Computed values

SrMnBi2 (I4/mmm, no. 139) by r2SCAN+rVV10 => mean Bader effective charge QB of Sr 1.39 e, mean Bader effective charge QB of Mn 0.57 e, mean Bader effective charge QB of Bi -0.98 e
BaMgP2O7 (P2_1/c, no. 14) by DFT (r2SCAN) => highest longitudinal-optic (LO) polar mode frequency 1226 cm^-1
Cd2SbAt (I-42d, no. 122), 121Sb Mössbauer spectroscopy by r2SCAN+rVV10 => δ(Sb) relative to InSb 0.99 mm/s, quadrupole coupling eQV_zz at the Sb site -0.22 mm/s, Vzz(Sb) 0.51 ×10²¹ V/m², Sb quadrupolar asymmetry parameter ηQ 0.00
ZnVO3 (001) surface (P-1, no. 2), 15.0 Å thin film by r2SCAN+rVV10 => surface ionization potential 5.17 eV
Si2C3 (Imm2), at 2 GPa by GFN1-xTB (tight binding) => electronic density of states near the Fermi level (within about 0.2 eV) 0.200 states/eV per atom
HgMgTe (Hg fraction 0.886) (F-43m, no. 216), random solid solution by hybrid DFT (HSE06) => calculated band gap including spin-orbit coupling 0.03 eV, calculated bandgap bowing coefficient b 0.18 eV
LaSi (Cmcm) by DFT (r2SCAN) => bulk modulus B0 70 GPa
ordered Au2In0.5Ga0.5Bi (P2/m, no. 10) by DFT (r2SCAN) => 6p-projected electron count per Bi site in the occupied bands 3.1, EF-referenced center of mass of the occupied Bi 6p partial DOS -3.18 eV
C10H14CoN4O8 (P-1, no. 2) by r2SCAN+rVV10 => E_hull 157 meV per atom, cohesion energy 4.80 eV atom⁻¹, volumetric mass density 1.89 g/cm^3
CaY2Se3 (P-3m1) by DFT (r2SCAN) => Re(ε) at 633 nm -4.2, Im(ε) at 633 nm 3.5
KNpBr6 (C2/m, no. 12) by r2SCAN+rVV10 => E_hull 61 meV per atom, cohesion energy 3.32 eV atom⁻¹, volumetric mass density 4.36 g/cm^3, formation energy with SOC -1.488 eV atom⁻¹
α-CsSO2F (Pnma) by r2SCAN+rVV10 => DFT (r2SCAN+rVV10) work of adhesion to the silver (001) surface 0.26 J/m2, Ag(001) interface energy σ_int from r2SCAN+rVV10 1.24 J/m2, adhesion-to-cohesion ratio for contact with silver (001) at the r²SCAN-rVV10 level 0.10
LiSmPd2P2 (P-3m1, no. 164) by DFT (PBEsol) => volume per atom 16.0 Å³ per atom
GaTe on PbI2 by r2SCAN+rVV10 => adhesion energy 9.55 meV/Å^2, interlayer spacing 3.854 Å, interface dipole (ID) 0.019 eV
Pd(IO3)2 (Pbca) by hybrid DFT (HSE06) => calculated band-gap energy 2.85 eV
NbIrIn (P-62m, no. 189), 193Ir Mössbauer spectroscopy by DFT (r2SCAN) => average Mössbauer isomer shift (IS) referenced to iridium metal 0.08 mm/s
InHf2Te4 (P2/m) by r2SCAN+rVV10 => reflectivity (450 nm) 33 %, reflectivity (550 nm) 34 %, reflectivity (633 nm) 40 %, reflectivity (650 nm) 42 %
C4H16Cl4CuN2O2 (C2/c, no. 15) by r2SCAN+rVV10 => n-type DOS effective mass 18 m_0, Nc at 300 K 2e+21 cm^-3, splitting between the lowest CB and the next like-spin CB 0.00 eV, separation between Ec↑ and Ec↓ 3.95 eV, mh 9.0 m_0, mh* (DOS) 4.9 m_0
ZrPtNi4 (F-43m, no. 216), under 7.5 GPa by HSE03 (remark: without LO-TO splitting) => ω_max(Γ) 397 cm^-1
C4H14Br2N2O (C2/c) by r2SCAN+rVV10 => absolute value of the nuclear quadrupole coupling constant of nitrogen 1.07 MHz, highest nuclear quadrupole resonance frequency of nitrogen 1.04 MHz, Vzz(Br) -5.18 ×10²¹ V/m², Br quadrupolar asymmetry parameter ηQ 0.89, absolute value of the nuclear quadrupole coupling constant of bromine 38.7 MHz, highest nuclear quadrupole resonance frequency of bromine 21.7 MHz
MnP4 (Cc, no. 9), substitutional silicon impurity at the phosphorus site (Si_{P}), site at 0.03 0.42 0.76, multiplicity 4, Wyckoff letter a by r2SCAN with HSE06 band edges => (0/-) acceptor level above the valence band 0.04 eV, (0/-) acceptor level below the conduction band 1.68 eV
In2Te5(I) by r2SCAN+rVV10 => average electron effective mass 0.32 m_0
GeSi2As3 (C2/m, no. 12), electrons in the conduction band by HSE06 + SOC => S (600 K, doping 1e+18 cm⁻³) -573 μV K⁻¹, S (600 K, doping 1e+19 cm⁻³) -376 μV K⁻¹, S (600 K, doping 1e+20 cm⁻³) -190 μV K⁻¹, S (600 K, doping 1e+21 cm⁻³) -69 μV K⁻¹
NbSn2 (Fddd, no. 70) by DFT (r2SCAN) => volume per atom 22.5 Å³ per atom; vs experiment: volume 22.12 Å³/atom (diffraction)